DFT results

[r2SCAN+U] monoclinic IO8P2Pu [C2/m, monoclinic]: total magnetic moment per atom = 0.00 μB per atom
[r2SCAN+rVV10] tetragonal In3SbSe2 [I4/mmm, tetragonal]: DOS at the Fermi level (SOC included) = 0.30 per eV per atom
[r2SCAN+rVV10] BePtSe3 [Pnma]: total magnetic moment per atom = 0.00 μB per atom
[r2SCAN] PbCd4O5 [I4/m]: conduction-band effective mass parallel to the ab plane = 1.3 mₑ, electron m* (∥ c) = 0.59 mₑ
[r2SCAN+rVV10 shifted to the HSE06 gap] monoclinic C14H16N2O2S4 [P2_1/c, monoclinic]: long-wavelength refractive index = 1.96, high-frequency dielectric constant = 3.83, 589 nm refractive index = 2.13, long-wavelength birefringence = 0.333, birefringence Δn at 589 nm = 0.576, Abbe value = 4.0
[rVV10] InSbS [C2/m], sheet, 2 layers: cleavage energy E_cl = 0.39 J m-2
[r2SCAN+U] double perovskite CoNbO6Sr2 [Fm-3m, cubic]: square root of the per-axis mean-square displacement (MSD) of Sr at 298 K = 0.078 Å, square root of the per-axis mean-square displacement (MSD) of Co at 298 K = 0.048 Å, square root of the per-axis mean-square displacement (MSD) of Nb at 298 K = 0.051 Å, square root of the per-axis mean-square displacement (MSD) of O at 298 K = 0.083 Å
[r2SCAN] Rh2InGa [P4/mmm], (103) surface: surface formation energy = 1.42 J m-2
[r2SCAN] Sr2Pt7ZnP3 [I-4m2]: mean Bader effective charge Q_B of Sr = 1.41 e, mean Bader effective charge Q_B of Pt = -0.46 e, mean Bader effective charge Q_B of Zn = 0.79 e, mean Bader effective charge Q_B of P = -0.14 e
[LDA] body-centered cubic Au: atomic volume = 16.8 Å3/atom [expt.: Au (Fm-3m): volume = 16.88 Å³/atom (293 K, diffraction)]
[r2SCAN] Sr2YReO6 [P21/c]: mean Bader effective charge Q_B of Sr = 1.62 e, mean Bader effective charge Q_B of Y = 2.18 e, mean Bader effective charge Q_B of Re = 2.57 e, mean Bader effective charge Q_B of O = -1.33 e
[optPBE-vdW] orthorhombic Pd3Pt [Cmmm, orthorhombic]: wavenumber of the lowest-lying optical phonon at the Brillouin zone centre (negative if imaginary) = 95.68 1/cm
[r2SCAN] SrPdSn4 [Cmcm]: free-carrier plasma frequency = 4.52 eV, √⟨v_F²⟩ = 6.41 ×10⁵ m/s, product of resistivity and mean free path = 16.8 ×10⁻¹⁶ Ω m², minimum plasma energy ħω_p = 4.21 eV, max. plasma freq. = 4.68 eV, ρλ product along the best axis = 15.5 ×10⁻¹⁶ Ω m²
[HSE06] a-O-La-Hf (18.2 at.% La and 18.2 at.% Hf, balance O), substitutional C on the O site, site average (remark: this method missed its lab check; a learned potential made the glass): ε_vert(+2→+1) − E_VBM = 4.16 eV, +2 → +1 charge transition level below the conduction band bottom, atoms fixed in the relaxed structure of charge state +2 = 1.17 eV, ε_vert(+1→+2) − E_VBM = 1.72 eV, +1 → +2 charge transition level below the conduction band bottom, atoms fixed in the relaxed structure of charge state +1 = 3.62 eV, ε_vert(+1→0) − E_VBM = 4.44 eV, +1 → 0 charge transition level below the conduction band bottom, atoms fixed in the relaxed structure of charge state +1 = 0.89 eV
[PBEsol] Ta4Re3C4 [I4/mmm]: ρ = 16.71 g/cm3, energy above the convex hull of competing phases = 66 meV per atom, density of states at the Fermi energy = 0.35 per eV per atom
[PET-OMat-S (machine-learned potential)] tetragonal Mn3Nb2Ti [P4/mmm, tetragonal]: wavenumber of the lowest-lying optical phonon at the Brillouin zone centre (negative if imaginary) = 95.19 1/cm
[r2SCAN+rVV10] AmSe2At2 [P-1]: smallest selenium–selenium separation d_min = 2.30 Å, distance between the nearest americium and selenium atoms = 2.97 Å, distance between the nearest americium and astatine atoms = 3.23 Å
[r2SCAN+U] monoclinic AcCs2Np3O12 [C2/m, monoclinic]: total magnetic moment per atom = 0.00 μB per atom
[BEEF-vdW] tetragonal Al2As3In2Sb [P-4m2, tetragonal]: elastic tensor component C44 = 32.84 GPa, Poisson's ratio (Voigt–Reuss–Hill average) = 0.274, theoretical Vickers hardness (H_v, empirical model) = 4.027 GPa, longitudinal sound speed in the polycrystalline material = 4.305 km s⁻¹, shear sound speed (polycrystalline) = 2.400 km s⁻¹, Debye temperature derived from elastic moduli = 261.2 K
[r2SCAN] cubic CrGeV6 [Pm-3, cubic]: shear modulus = 101 GPa, Young's modulus E = 255 GPa, Poisson's ratio (μ) = 0.26, ρ = 6.78 g/cm3, modulus of hydrostatic compression = 179 GPa, universal anisotropy factor A_U = 0.05
[r2SCAN+rVV10] triclinic Mo2RuTe4 [P1, triclinic]: hole eff. mass (21° from [11−1]) = 0.48 mₑ, hole eff. mass (12° from [1−10]) = 1.1 mₑ, hole eff. mass (11° from [111]) = 3.2 mₑ
[PBEsol] orthorhombic PdPtSi2 [Pmn2_1, orthorhombic]: ΔH_f = -0.69 eV per atom
[r2SCAN+U] monoclinic NpO6Pb2Y [P2_1/c, monoclinic]: EFG tensor eigenvalue V_zz for Pb = -14.1 ×10²¹ V/m², asymmetry parameter of the electric field gradient at Pb = 0.50, EFG tensor eigenvalue V_zz for Y = -7.26 ×10²¹ V/m², asymmetry parameter of the electric field gradient at Y = 0.91
[r2SCAN+rVV10 with HSE06 band edges] thallium iodide (010) [Cmcm]/germanium (111) [Fd-3m] heterostructure: E_v(film) - E_v(substrate) = -1.42 eV, E_c(film) - E_c(substrate) = 0.162 eV